Calculated properties

Mg3ZnSeSTe2 [Pmm2], 1 + 1 superlattice by PET-MAD-S 1.6 (machine-learned potential) → volume 27.7 Å³/atom
amorphous Zr0.8Ti0.2O1.22N0.52 on GaN by r2SCAN with hybrid band edges (remark: a learned potential made the glass) → hole barrier 0.253 eV
Na2MgSiO4 [Pc] by r2SCAN meta-GGA → electron density of states mass 0.46 m_e, effective density of conduction states at 300 K 7.7e+18 per cm³, distance to the next conduction band 2.85 eV, hole mass 7.2 m_e, hole density of states mass 7.2 m_e, effective density of valence states at 300 K 4.8e+20 per cm³
lithium lead yttrium chloride LiPbYCl6 [P-31c] by HSE06 hybrid DFT → computed least direct gap 5.14 eV, computed band gap with spin-orbit coupling 4.14 eV, computed least direct gap with spin-orbit coupling 4.19 eV
calcium tungsten indium arsenide Ca3WInAs5 [Pm] by r2SCAN meta-GGA → formation energy -0.76 eV/atom
Ag(100) (Fm-3m)/InSe(0001) (P63/mmc) by r2SCAN+rVV10 with HSE06 band edges (remark: this method failed a lab check: a barrier's change between two metals on one substrate) → electron barrier -0.255 eV, hole barrier 1.38 eV
BaNi4As2 [R-3m] by r2SCAN meta-GGA → quadrupole coupling size (As) 53.1 MHz, highest NQR line (As) 26.6 MHz
La2AuAl7 [P4mm] by DFT (PBEsol) → lowest optical phonon at the zone centre (negative if imaginary) 60.62 cm⁻¹, resistivity from phonons at 300 K (in the basal plane) 35.73 μΩ cm, resistivity from phonons at 300 K (along c) 52.87 μΩ cm, electron-phonon coupling constant λ 0.235, electrons' mean free path at 300 K 9.186 nm
mercury cadmium selenide HgCd3Se4 [Pmn21] by r2SCAN+rVV10 → bulk modulus 54 GPa
calcium zirconium oxide Ca2ZrO4 [Pbam], (111)-oriented surface by r2SCAN meta-GGA → surface ionization energy 5.04 eV
D019 Ni3Sn, (0001)-oriented surface, film thickness 6.3 Å by r2SCAN meta-GGA → density of states within about 0.2 eV of the Fermi level 1.208 states/eV per atom
calcium nickel phosphide CaNi4P2 [P42/mnm] by r2SCAN meta-GGA → quadrupole coupling size (Ni) 7.00 MHz, highest NQR line (Ni) 3.77 MHz, field gradient Vzz (P) 1.86 ×10²¹ V/m², field gradient's asymmetry (P) 0.31
strontium arsenide SrAs3 [C2/m] by r2SCAN+rVV10 → states at the Fermi level 0.059 per eV per atom
GaAl2BAs4 [Amm2] by PET-OMAD-S (machine-learned potential) → lowest optical phonon at the zone centre (negative if imaginary) 44.50 cm⁻¹, mean lattice thermal conductivity at 300 K 24.85 W/(m K), mean lattice thermal conductivity at 300 K with a single isotope of each element 25.13 W/(m K)
aluminum tin selenide AlSnSe2 [I4/mcm] by AM05 → volume 25.9 Å³/atom
α-Al2O3 [R-3c], Cl_O–H_i center by r2SCAN meta-GGA (remark: at or just beyond a band edge in HSE06) → transition level above valence band (0/-2) 7.52 eV
ilmenite-type O3SiZn [R-3] by HSE06+D3 → formation energy -2.35 eV/atom [experiment: O3SiZn (phase not stated): formation enthalpy -1263 kJ/mol (298 K)]
intermetallic Sc3Zr2Ni2 [C2/m] by r2SCAN meta-GGA → states at the Fermi level per eV per atom of its element (Sc 3d) 0.70, states at the Fermi level per eV per atom of its element (Zr 4d) 1.05, states at the Fermi level per eV per atom of its element (Ni 3d) 0.32
tantalum platinum selenide Ta2Pt3Se8 [Pbam], point defect Eu_Pt, 2a (0, 0, 0), allowed μ_i giving the lowest defect ΔH_f by r2SCAN with HSE06 band edges → formation energy with Fermi level in mid gap 1.76 eV
NiV2O6 [P42/mnm] by r2SCAN+U → formation energy -2.01 eV/atom
cubic SrTiO3 [Pm-3m] by PET-OMat, harmonic, on a structure that the potential relaxed and DFT didn't (remark: without LO-TO splitting) → highest zone-center phonon 510 cm-1 [experiment: highest zone-centre phonon 544 cm⁻¹ (cubic perovskite, single crystal, 300 K, infrared ellipsometry)]
zirconium platinum selenide ZrPtSe4 [C2/m], two-dimensional structure, 2L by HSE06+D3 → surface ionization energy 5.73 eV
intermetallic Ba4SrIr [C2/c] by r2SCAN meta-GGA → formation energy -0.15 eV/atom
AgO8TeZr2 [C2/m] by r2SCAN meta-GGA → hole mass (at 11° from the normal to the ab plane) 0.89 m_e, hole mass (at 11° from a) 2.2 m_e, hole mass (along b) 2.6 m_e